Computed values

Crystal & Space group & Theory & Bulk modulus [GPa] & observed \\
\hline
Er4Sb3Se & R-3m & r2SCAN+rVV10 & 73 & - \\
tetragonal Ni$_3$RhSc$_2$Si$_4$ & P$\bar{4}$m2, No. 115 & DFT-r2SCAN & 168 & - \\
triclinic KO$_6$Os$_2$ & P$\bar{1}$, No. 2 & DFT-r2SCAN & 103 & KO6Os2 (Fd-3m): bulk modulus = 154 GPa (295 K, synchrotron powder XRD in a diamond anvil cell to 32.5 GPa) \\
rhombohedral SSc$_2$Te & R3m, No. 160 & DFT-r2SCAN & 86 & - \\
tetragonal Cu$_2$S$_4$SnZn & P$\bar{4}$2m, No. 111 & DFT-r2SCAN & 78 & Cu2S4SnZn (ordered kesterite, I-4): bulk modulus = 74 GPa (300 K, high-pressure powder XRD) \\
Hg2Zn5Se7 & I-4m2 & DFT-PBEsol & 61 & - \\
cubic Ba$_2$HfO$_6$Pb & Fm$\bar{3}$m, No. 225 & DFT-r2SCAN & 147 & - \\
FeSnF6 & P-1 & r2SCAN+U & 23 & - \\